First-principles data

We ran r2SCAN meta-GGA on Ba3Zn4Sn4 [Immm] and found that its E_form is -0.55 eV/atom.
When GaAl3As3Sb [Amm2] is calculated with LAK, the E_form is -0.44 eV/atom.
We ran r2SCAN meta-GGA on BaNiN [P42/mmc] and found that its E_form is -0.52 eV/atom.
When Ti4Ir3 [I4/mmm] is calculated with r2SCAN meta-GGA, the E_form is -0.83 eV/atom.
We ran r2SCAN meta-GGA on Hf2Pd [I4/mcm] and found that its E_form is -0.45 eV/atom.
When ScRhPtAu [Pmmm] is calculated with DFT-LDA (remark: doubtful: it includes the strain energy of another functional's geometry), the E_form is -0.81 eV/atom.
When DyHoMgS4 [Imma] is calculated with r2SCAN meta-GGA, the E_form is -2.19 eV/atom.
When MgLaNi2Si2 [P-3m1] is calculated with DFT (PBEsol), the E_form is -0.65 eV/atom.
We ran r2SCAN+rVV10 on K4CdO3 [Cc] and found that its E_form is -1.26 eV/atom.
We ran r2SCAN+rVV10 on Bi4GeTe6S [P-3m1] and found that its E_form is -0.26 eV/atom.
As measured, MnSi (P213) has a formation enthalpy of -60.2 kJ/mol, or -0.312 eV/atom. When FeSi-type manganese monosilicide is calculated with MACE-MPA-0 (a learned potential that was trained on PBE), at its own relaxed structure and not DFT's, the E_form is -0.47 eV/atom.
We ran DFT (PBEsol) on In4SnC2Se [P-6m2] and found that its E_form is 0.54 eV/atom.
When Ca2ThTeS3 [Amm2] is calculated with r2SCAN+D3(BJ)-ATM, the E_form is -2.21 eV/atom.
When Rh4Pd2In2C [P4/mmm] is calculated with r2SCAN meta-GGA, the E_form is -0.28 eV/atom.
In experiments on HfTiO4 (orthorhombic alpha-PbO2 type, disordered, Pbcn), the formation enthalpy is -2034 kJ/mol (powder, 298 K, oxide-melt solution calorimetry with tabulated oxide enthalpies). We ran PBE0 on ordered Hf0.5Ti0.5O2 [I41md] and found that its E_form is -3.38 eV/atom.
We ran r2SCAN+rVV10 on Cs2Ag2ZrS4 [C222] and found that its E_form is -1.23 eV/atom.